Formula	Symmetry	System	experimental value	Functional	Remark	Result
ZrPdAgZn	#216	-	-	r2SCAN meta-GGA	-	V/N 17 A^3/atom
NaAlSe2	#140	free holes	-	HSE06+SOC	-	Seebeck coefficient S at T = 900 K and doping concentration 1e+18 cm⁻³ 742 μV K⁻¹; Seebeck coefficient S at T = 900 K and doping concentration 1e+19 cm⁻³ 544 μV K⁻¹; Seebeck coefficient S at T = 900 K and doping concentration 1e+20 cm⁻³ 347 μV K⁻¹; Seebeck coefficient S at T = 900 K and doping concentration 1e+21 cm⁻³ 156 μV K⁻¹
wolframite-type NiMoO4	-	(001) in-plane biaxial strain of -2%	-	DFT (PBEsol)	not the ground state	min. optical phonon freq. at Γ (imag. as negative) 112.5 1/cm
Ta2NiIr	#139	-	-	r2SCAN meta-GGA	-	imaginary part of the interband dielectric function at 3 eV 16; imaginary part of the interband dielectric function at 5 eV 11
BaZnSn2	Cmcm	-	-	r2SCAN meta-GGA	-	N(EF) with SOC 0.25 per eV per atom
Cs2Li2TiS4	#132	-	-	r2SCAN+rVV10	-	E_hull 0.0 meV/atom; cohesive energy Ec 4.08 eV/atom; ρ 3.16 g/cc
MoIrGa	#107	-	-	r2SCAN meta-GGA	-	E_f -0.3 eV/atom
AlPO4	P-1	-	AlPO4 (P3121): volume = 12.89 Å³/atom (diffraction)	r2SCAN+U+rVV10	-	V/N 14 A^3/atom